Q: What does r²SCAN give for Ag4Cu (space group I4/mmm)?
A: The D(E) averaged from about 0.4 eV below to about 0.4 eV above E_F is 0.252 states/eV per atom.

Task: estimate the HSE06 with spin–orbit coupling result for conduction-band electrons in Ba2ZnBi2 (space group Ibam).
Answer: peak τ-scaled power factor σS²/τ at 300 K 4.0 ×10¹⁰ W/(m K² s), peak τ-scaled power factor σS²/τ at 600 K 14 ×10¹⁰ W/(m K² s) and peak τ-scaled power factor σS²/τ at 900 K 28 ×10¹⁰ W/(m K² s)

Q: What does r²SCAN give for Sc2Pd4Zn3 (space group C2/m)?
A: The C46 is 9.7 GPa.

Task: estimate the r²SCAN result for Zr5Ga3O (space group P6_3/mcm).
Answer: 4d-projected local density of states at the Fermi level per eV per zirconium atom 0.79, 4s-projected local density of states at the Fermi level per eV per gallium atom 0.008, 4p-projected local density of states at the Fermi level per eV per gallium atom 0.21 and 2p-projected local density of states at the Fermi level per eV per oxygen atom 0.11

Q: What does r²SCAN+rVV10 give for Hf5P2Te4 (space group R-3m)?
A: The unscreened Drude plasma energy is 2.13 eV, the minimum Drude plasma frequency over polarization directions is 0.90 eV, the first (lowest) plasmon energy is 18.85 eV, the solar absorptance at zero transmittance is 49 %, the VLT (10 nm film) is 30 % and the width of the energy range where the principal components of Re ε differ in sign is 0.00 eV.

Q: What does r²SCAN+rVV10 give for Ba4SrS5 (space group Immm)?
A: The C11 is 82.5 GPa, the C12 is 17.1 GPa, the C13 is 43.1 GPa, the C22 is 108 GPa, the C23 is 17.4 GPa and the C33 is 83.6 GPa.

Task: estimate the r²SCAN result for Zr2GaN (space group R-3m) (lattice fixed to that of Ti2GaN) (remark: without LO-TO splitting).
Answer: highest-frequency Γ mode without LO–TO splitting 653 cm^-1

Task: estimate the LDA result for LaOs2Zn2C (space group P4/mmm).
Answer: mean atomic volume 15 Å3/atom

Q: What does GW (G₀W₀@HSE06) give for SiGe3N4O2 (space group P1)?
A: The calculated minimum direct band gap is 6.074 eV.

Task: estimate the r²SCAN+rVV10 result for Cu2TeCl (space group I-42d).
Answer: ΔH_f -0.3 eV atom⁻¹

Task: estimate the r²SCAN+rVV10 shifted to the HSE06 gap result for C16H24Cl2N2O4 (space group P-1).
Answer: 589 nm refractive index for polarization 40° off the c-axis 1.60, 589 nm refractive index along an indicatrix axis inclined at 49° to a 1.79 and index of refraction at 589 nm along a principal axis tilted 33° from b 2.09

Task: estimate the r²SCAN+rVV10 result for monolayer WSTe stacked on monolayer PtS2 (remark: unreliable, as it has next to no gap).
Answer: interlayer binding energy 16.75 meV/Å², interlayer distance d 3.615 angstrom and interface dipole potential step -0.227 eV

In experiments on unstrained TaNO (C2/m), the smallest direct gap is 2.59 eV (powder, optical).
Task: estimate the HSE06 result for TaNO (space group C2/m) (+1.6% biaxial strain in the (100) plane, other dimensions held).
Answer: calculated minimum direct band gap 3.484 eV, E_strained − E_unstrained 11.38 meV/atom and ⟨σ_∥⟩ (tension positive) 8.575 GPa

Task: estimate the r²SCAN+rVV10 result for AuBi2 (space group Fm-3m).
Answer: minimum gold–bismuth bond distance d_min 3.03 angstrom

Task: estimate the HISS result for a (0001) film of V2Ru (about 13 Å thick ({111} on the underlying cubic axes), with Cr for the outermost V).
Answer: D(E) averaged from about 0.2 eV below to about 0.2 eV above E_F 0.430 states/eV per atom

Task: estimate the r²SCAN result for δ-AuSn (space group P63/mmc) (+1% uniaxial strain along [11-20], other dimensions held).
Answer: average nearest-neighbor distance ⟨d_NN⟩ 2.843 angstrom, minimum distance from Au to its nearest neighbors 2.798 angstrom and longest Au bond length in the first coordination shell 2.890 angstrom

Q: What does r²SCAN give for Ca4Nb2O9 (space group P2_1/c)?
A: The number of 4d electrons per niobium atom in filled states is 2.6, the normalized first moment of the occupied Nb 4d projected density of states about the VBM is -3.13 eV, the number of 2p electrons per oxygen atom in filled states is 5.1 and the normalized first moment of the occupied O 2p projected density of states about the VBM is -1.59 eV.

Q: What does r²SCAN+rVV10 give for CsNdHgSe3 (space group Cmcm)?
A: The average Bader charge of Cs is 0.81 e, the average Bader charge of Nd is 1.89 e, the average Bader charge of Hg is 0.23 e and the average Bader charge of Se is -0.98 e.

Q: What does r²SCAN give for Hf2Ni2Rh4B (space group I4/mmm)?
A: The bulk elastic modulus is 231 GPa.

Q: What does r²SCAN+rVV10 give for CsRbAg2HfTe4 (space group P2)?
A: The calculated E_g^dir is 2.02 eV and the calculated SOC-corrected band gap is 1.68 eV.

Task: estimate the r²SCAN with spin–orbit coupling result for holes in NaMg(SO4)F·2H2O (space group P21/m) (remark: The holes are so heavy that they may hop rather than move in bands, which the calculation assumes).
Answer: thermoelectric power (TEP) at 600 K with doping of 1e+18 per cubic centimetre 804 μV/K, thermoelectric power (TEP) at 600 K with doping of 1e+19 per cubic centimetre 605 μV/K, thermoelectric power (TEP) at 600 K with doping of 1e+20 per cubic centimetre 407 μV/K and thermoelectric power (TEP) at 600 K with doping of 1e+21 per cubic centimetre 208 μV/K

Task: estimate the HSE06+D3 result for Cs2HgCl4 (space group Pnma).
Answer: ΔH_f -1.7 eV atom⁻¹

Task: estimate the PET-MAD-S 1.6 (machine-learned potential) result for NbZn2Tl (space group P4/mmm).
Answer: mean atomic volume 17 Å3/atom

Q: What does r²SCAN+SOC give for a neutral S monovacancy (site 3 of 4) in Zn8S4Se3Te (space group P3m1) (supercell size: 48 atoms, reference: pure elements) (remark: doubtful: it includes the strain energy of another functional's geometry)?
A: The formation enthalpy is 4.1 eV.

Q: What does r²SCAN+rVV10 give for Na2LiTlBr4 (space group Cmcm)?
A: The m_e* along a is 0.74 m_0, the electron effective mass along the c axis is 1.1 m_0 and the electron effective mass along the b axis is 3.5 m_0.

Q: What does r²SCAN give for BaAg2GaS4 (space group I222)?
A: The 4d-projected local density of states at the Fermi level per eV per silver atom is 0.40, the 5d-projected local density of states at the Fermi level per eV per barium atom is 0.060, the 4s-projected local density of states at the Fermi level per eV per gallium atom is 0.004, the 4p-projected local density of states at the Fermi level per eV per gallium atom is 0.041 and the 3p-projected local density of states at the Fermi level per eV per sulfur atom is 0.57.

Task: estimate the r²SCAN result for LiBrO4·H2O (space group C2/c).
Answer: C11 49.7 GPa, C12 18.8 GPa, C13 11.5 GPa, C22 62.3 GPa, C23 16.1 GPa and C33 48.4 GPa

Task: estimate the r²SCAN shifted to the HSE06 gap result for K3BaCu7S6 (space group C2/m).
Answer: calculated absorption edge offset above E_g 0.01 eV, optical absorption edge at 10 μm⁻¹ (direct transitions only) 2.24 eV, direct absorption coefficient at 589 nm 1.8 per μm and ideal solar cell efficiency η (thickness L = 0.5 μm, direct absorption) 31.0 %

Task: estimate the PET-OMat-S (machine-learned potential) result for Cd3HgZn2Te6 (space group P3m1).
Answer: lowest zone-centre optic mode frequency (negative when imaginary) 17.74 cm^-1

Q: What does r²SCAN give for LaZnSbO (space group P4/nmm) (300 K)?
A: The median group velocity v_g of the heat carriers in the direction of maximum thermal conductivity is 1.8 km/s and the median relaxation time of heat-carrying phonons along the highest-κ direction is 7.2 ps.

Q: What does r²SCAN give for La2Ni4RhGe3 (space group P-4m2)?
A: The C11 is 175 GPa, the C12 is 83.0 GPa, the C13 is 117 GPa, the C33 is 162 GPa, the C44 is 50.0 GPa and the C66 is 28.6 GPa.

Task: estimate the r²SCAN result for CsNaAu2F8 (space group Imm2) (remark: doubtful: it relaxed to a cell whose proportions differ from the given one's by over 8%).
Answer: lowest zone-centre optic mode frequency (negative when imaginary) -89.68 cm^-1, one-third of the trace of the high-frequency dielectric tensor 2.426 and static refractive index n(0) averaged over directions 1.558